Calculated properties

r2SCAN+rVV10 gives CmSCl (P2$_1$/c, #14) a volume of 25.8 Å³ per atom. r2SCAN meta-GGA predicts that La$_3$Zn$_2$Ga (P4/mmm, #123) (+1.5% biaxial strain in the (100) plane) has a volume of 27.0 Å³ per atom. AM05 gives D019 Co$_3$Mo a volume of 11.0 Å³ per atom. In the lab, it shows a volume of 11.69 Å³/atom (diffraction). r2SCAN meta-GGA predicts that Li4Mg2CdNb2S9 (C2/m) has a volume of 17.7 Å³ per atom. OFR2 gives TiRhSi (P6$_3$/mmc, #194) a volume of 13.8 Å³ per atom. HSE06 hybrid DFT predicts that Mg$_3$HgZnS$_5$ (R3m, #160) (+1.5% biaxial strain in the (11-20) plane) has a volume of 23.1 Å³ per atom. PET-MAD-S 1.6 (machine-learned potential) predicts that Tl2CaF4 (I4/mmm) has a volume of 19.3 Å³ per atom. mBEEF predicts that InAu$_2$Sb (R-3m, #166) (+1.6% uniaxial strain along [1-100]) has a volume of 22.4 Å³ per atom.